First-principles data

With HSE06 + spin-orbit coupling, we obtain for conduction-band electrons in SrTeO₃·H₂O [P2₁/c, no. 14] a S (300 K, doping 1e+18 cm⁻³) of -581 μV K⁻¹, a S (300 K, doping 1e+19 cm⁻³) of -384 μV K⁻¹, a S (300 K, doping 1e+20 cm⁻³) of -198 μV K⁻¹ and a S (300 K, doping 1e+21 cm⁻³) of -73 μV K⁻¹.

With GGA-PBEsol, we obtain for LiKMoSe₄ [I4̄, no. 82] (remark: doubtful) a directional harmonic mean hole mass ⟨1/mh*⟩⁻¹ of 4.238 mₑ.

With r²SCAN, we obtain for Na₂BO₂(OH) [Pnma, no. 62] (evaluated at temperature T = 300 K) a phonon frequency below which 50% of the heat is carried of 93 cm⁻¹.

With r²SCAN, we obtain for Ca4MgZnGa2 [R-3m] an average Bader volume per Ca atom of 15.6 Å^3, an average Bader volume per Mg atom of 24.1 Å^3, an average Bader volume per Zn atom of 32.7 Å^3 and an average Bader volume per Ga atom of 42.2 Å^3.

Calculations on a N substitutional on O (NO) (site 5 of 7) in LaTi₃O₇ [P2₁/m, no. 11] (1 out of 28) with MACE-MPA-0 (machine-learned potential) yield a substitution energy of 2.7 eV.

With r2SCAN+rVV10, we obtain for CaLa₂ScBi₄ [P2/m, no. 10] an average Bader volume per Ca atom of 15.0 Å^3, an average Bader volume per La atom of 25.0 Å^3, an average Bader volume per Sc atom of 13.8 Å^3 and an average Bader volume per Bi atom of 46.5 Å^3.

With r²SCAN, we obtain for SrO [P6₃/mmc, no. 194] a shear elastic modulus of 25.8 GPa, a Young modulus of 69.6 GPa, a lateral contraction ratio ν of 0.35, a ρ of 4.24 g/cm3, a bulk modulus under hydrostatic loading of 75.0 GPa and an AU of 3.8. Experimentally, SrO (Fm-3m) has a shear modulus of 58.7 GPa, a Poisson's ratio of 0.235 (isotropic average of measured elastic constants) and a bulk modulus of 89.28 GPa (298 K, isothermal). Experimentally, SrO (cubic, Fm-3m) has a Young's modulus of 143 GPa (polycrystal, 293 K, isotropic average from single-crystal data). Experimentally, SrO (rock salt, Fm-3m) has a density of 5.009 g/cm³ (polycrystal).

Calculations on a Sb substitutional on Sn (SbSn) in Sn₂O(CN₂) [Pccn, no. 56] (chemical potentials set by the host's decomposition products) with r2SCAN with HSE06 band edges (remark: further charges may be stable) yield a defect formation energy E^f for a mid-gap Fermi level of 0.97 eV.

Calculations on CoNiAgCu [Pmm2, no. 25] (+0.5% axial strain in the [001] direction) with GGA-PBEsol yield a uniaxial stress (tension positive) of 0.811 GPa.

Calculations on CaMg₃Rh₄ [P4/mmm, no. 123] with r²SCAN yield an elastic modulus c11 of 185 GPa, an elastic modulus c12 of 60.4 GPa, an elastic modulus c13 of 79.7 GPa, an elastic modulus c33 of 167 GPa, an elastic modulus c44 of 60.9 GPa and an elastic modulus c66 of 42.9 GPa.

Calculations on CsYGeI6 [P312] with r2SCAN+rVV10 yield a ΔE_hull of 48 meV atom⁻¹, a cohesive energy (E_coh) of 3.18 eV per atom, a ρ of 4.02 g/cm3 and a ΔHf (incl. SOC) of -1.178 eV per atom.

Calculations on LaPt₂GaAl [I4̄m2, no. 119] with r²SCAN yield an ε2^inter(0.5 eV) of 63, an ε2^inter(0.75 eV) of 36, an ε2^inter(1 eV) of 24, an ε2^inter(1.25 eV) of 22, an ε2^inter(1.5 eV) of 22 and an ε2^inter(2 eV) of 9.3.